Calculated properties

We ran r2SCAN+rVV10 on Rb6KO4 (P6_3mc) and found that its occupation n_4p per Rb atom is 6.0, its normalized first moment of the occupied Rb 4p projected density of states about E_F is -10.88 eV, its occupation n_3p per K atom is 6.0, its normalized first moment of the occupied K 3p projected density of states about E_F is -12.76 eV, its occupation n_2p per O atom is 5.3 and its normalized first moment of the occupied O 2p projected density of states about E_F is -0.64 eV.

When Ru2Ir (P-6m2) is calculated with DFT (PBEsol), the lowest optical phonon frequency at Γ (imaginary shown as negative) is 81.87 cm⁻¹.

We ran hybrid DFT (HSE06) on a tellurium vacancy (VTe) in 2H-MoTe2 (P6_3/mmc) and found that its (0/-) level relative to the valence band maximum is 0.63 eV and its (0/-) level's depth below the conduction band minimum is 0.57 eV.

When CaAg3Rh4O12 (Im-3) is calculated with DFT (r2SCAN), the mean local plus induced spin moment per Rh atom is 0.22 μ_B.

We ran DFT (r2SCAN) on B on Al's site next to C on N's site in wurtzite AlN (P63mc) (remark: B_Al–C_N(+3) has rearranged away from the named sites) and found that its (3+/2+) level relative to the valence band maximum is 0.33 eV.

When L12 Ni3Pd (Pm-3m) is calculated with HISS, the magnetic moment per atom is 0.7 μB per atom. In experiments on Ni0.75Pd0.25 (alloy, Fm-3m), the saturation moment per atom is 0.59 μB.

We ran r2SCAN+rVV10 on Sn2Se3 (P-3m1) and found that its plasma frequency ω_p is 2.89 eV, its root mean square (RMS) electron velocity on the Fermi surface is 5.11 ×10⁵ m/s, its bulk resistivity × electron mean free path is 31.7 ×10⁻¹⁶ Ω m², its lowest Drude plasma frequency is 2.54 eV, its ω_p,max is 3.05 eV and its product of resistivity and electron mean free path along the most favourable axis is 29.0 ×10⁻¹⁶ Ω m².

When the ScNi2In2 (01-11) surface (P-3m1) (no spin) is calculated with r2SCAN+rVV10, the γ_surf is 1.7 J/m².